compound, symmetry, case, theory, result, experimental value
AgGaS2, P3m1, -, HSE06, cell length a 3.576 Å; cell parameter along the c axis 6.856 Å; density ρ 5.287 g/cc; average nearest-neighbor distance 2.446 Å; average distance between Ga and its 6 nearest neighbours 2.466 Å, AgGaS2 (I-42d): density = 4.58 g/cm³
HfZr₂TaSe₈, C2/m, -, r2SCAN+D3(BJ), cell length a 25.57 Å; lattice parameter b 3.691 Å; cell parameter along the c axis 6.409 Å, -
BiMn2O5, Pbam, -, B3LYP, cell length a 7.725 Å; lattice parameter b 8.573 Å; cell parameter along the c axis 5.782 Å, "a = 7.53, b = 8.528, c = 5.754 Å (orthorhombic Pbam, phase P1 (magnetic ground state), 10 K, synchrotron powder XRD, on the paper's own axes)"
L12 Pt₃In, -, +1.5% axial strain in the [111] direction, r2SCAN, cell length a 4.022 Å; density ρ 17.87 g/cc; average nearest-neighbor distance 2.825 Å; shortest In nearest-neighbour distance 2.825 Å; distance from In to its farthest first-shell neighbor 2.863 Å; ⟨ε⊥⟩ -0.458 %, "unstrained Pt3In (Cu3Au type, Pm-3m): a = 3.99 Å; unstrained Pt3In (yixunite, Pm-3m): density = 18.33 g/cm³ (given as specific gravity)"